Computed values

DFT-r2SCAN predicts that orthorhombic NiCu$_{3}$ (space group #62) has a ⟨q$_{Bader}$⟩(Ni) of -0.08 e and a ⟨q$_{Bader}$⟩(Cu) of 0.03 e.
r²SCAN+U gives tetragonal Ca$_{2}$FeSbO$_{6}$ (space group #87) a magnetization M of 0.0 Bohr magnetons per atom.
DFT-r2SCAN predicts that orthorhombic Sc$_{3}$Se$_{4}$ (space group #65) has an atomic volume of 23 Å³ per atom.
r²SCAN+rVV10 predicts that tetragonal MgInAlSe$_{4}$ (space group #82) has a modulus of elasticity in shear of 17.6 GPa, a modulus of elasticity of 45.3 GPa, a Poisson ratio (ν) of 0.29, a ρ of 4.25 g/cc, an inverse volume compressibility of 35.8 GPa and a universal anisotropy of 1.5.
AM05 gives tetragonal Au$_{4}$Zn$_{2}$Al (space group #139) (+1.6% biaxial strain in the (001) plane) (remark: doubtful: it relaxed to a cell whose proportions differ from the given one's by over 8%) a DOS within ~0.2 eV of E$_{F}$ of 0.300 states/eV per atom, a strain energy of 2.471 meV per atom and an average of the two in-plane principal stresses (tension taken as positive) of 1.387 GPa.
DFT-HSE06 gives monoclinic Ra(BF$_{4}$)$_{2}$ (space group #12) a calculated smallest valence-to-conduction band separation at the same k-point of 10.43 eV, a calculated energy gap including spin-orbit interaction of 10.41 eV and a calculated smallest direct gap including spin–orbit coupling (SOC) of 10.44 eV.
DFT-r2SCAN gives Rb2ZnSnF6 (space group Fm-3m) an atomic volume of 17 Å³ per atom.
r²SCAN+SOC gives orthorhombic IrAsSe (space group #29) an undoped thermopower at 900 K with ∇T along a of -160 μV K⁻¹, an intrinsic S$_{bb}$(900 K) of -198 μV K⁻¹ and an undoped c-axis Seebeck coefficient at 900 K of -187 μV K⁻¹.
DFT-r2SCAN predicts that rhombohedral Ca$_{3}$YRhO$_{6}$ (space group #167) has an electric field gradient V$_{zz}$ at Ca of -1.23 ×10²¹ V/m², a Ca-site field-gradient asymmetry parameter of 0.88, a Ca quadrupolar coupling magnitude of 1.22 MHz, a highest zero-field quadrupole resonance frequency of the Ca nuclei of 0.239 MHz, an electric field gradient V$_{zz}$ at Y of -15.6 ×10²¹ V/m² and an Y-site field-gradient asymmetry parameter of 0.00.
DFT-r2SCAN gives purple plague (AuAl$_{2}$) an atomic volume of 18 Å³ per atom. As measured, it has a volume of 18.00 Å³/atom (diffraction).
DFT-r2SCAN predicts that orthorhombic Ba$_{4}$Mg$_{2}$CuAuSn$_{4}$ (space group #44) has a lowest q = 0 optical phonon frequency ν$_{opt}$ (minus sign if imaginary) of 47.71 cm-1.
TM predicts that monoclinic Ti$_{4}$PbSiN$_{2}$ (space group #10) has a formation energy of -1.1 eV per atom.
DFT-r2SCAN gives TmMnGe (space group P-62m) a n(Ge 4p) per atom summed over filled states of 3.4 and a DOS-weighted average of E − E$_{F}$ over occupied Ge 4p states of -3.01 eV.
r²SCAN+rVV10 and r²SCAN gives orthorhombic ordered Mg$_{0.5}$Cd$_{0.5}$Te (space group #38) a C44 of 12.1 GPa, a C55 of 12.3 GPa and a C66 of 7.3 GPa.
r²SCAN+rVV10 with HSE06 band edges predicts that magnesium incorporated on the lanthanum sublattice in orthorhombic SrLaAgSe$_{2}$S (space group #63) (in the growth that favours it most) (remark: further charges may be stable) has an energy of defect formation with the Fermi level at the gap centre of 0.79 eV.
r²SCAN+rVV10 with HSE06 band edges predicts that AlGaN$_{2}$(100) [wurtzite (11-20)] with a GaAs(110) overlayer has a valence band offset of GaAs with respect to AlGaN$_{2}$ of 1.95 eV and a conduction band offset of GaAs with respect to AlGaN$_{2}$ of -1.13 eV.
r²SCAN with HSE06 band edges predicts that a hydrogen interstitial defect in kesterite Ag$_{2}$ZnSiSe$_{4}$ (in the growth that favours it most) has an energy of defect formation with the Fermi level at the gap centre of 1.59 eV.
r²SCAN+rVV10 gives Rb2SrI3Br (space group Immm) a nearest-neighbour Sr–Br distance of 2.92 Å, a nearest-neighbour Sr–I distance of 3.13 Å and a nearest-neighbour Rb–I distance of 3.55 Å.
r²SCAN+rVV10 gives C9H10ClCuNO3P (space group P-1) a nearest-neighbour H–O distance of 0.99 Å, a nearest-neighbour H–C distance of 1.08 Å, a nearest-neighbour N–C distance of 1.15 Å, a nearest-neighbour C–O distance of 1.22 Å, a shortest C–C bond length of 1.38 Å and a nearest-neighbour C–P distance of 1.72 Å.
r²SCAN+rVV10 predicts that K3Li3MgBr8 (space group R-3m) has an average electron effective mass of 0.39 mₑ.
r²SCAN+rVV10 gives VB$_{2}$(10$\bar{1}$1)/Cu$_{2}$HgSiS$_{4}$(010) a minimum atom–atom distance between film and substrate of 2.07 Å and an interfacial dipole of 0.420 eV.
r²SCAN+rVV10 predicts that K3Sc2HfTe6 (space group C2/m) has a Hf quadrupolar coupling magnitude of 277 MHz and a highest zero-field quadrupole resonance frequency of the Hf nuclei of 59.4 MHz.
DFT-HSE06 predicts that the (110) surface plane of tetragonal V$_{4}$Co$_{5}$Sb$_{5}$ (space group #82) (top layer Co, then VSb, from the bulk band edges) has a surface ionization energy of 5.0 eV.
DFT-HSE06 gives a chemically disordered alloy of Zn$_{x}$Mg$_{1-x}$GeAs$_{2}$ (x = 0.375) (space group #122) a bandgap to the lowest conduction state at the zone-edge wave vector (0.5, 0.5, 0) of 1.60 eV.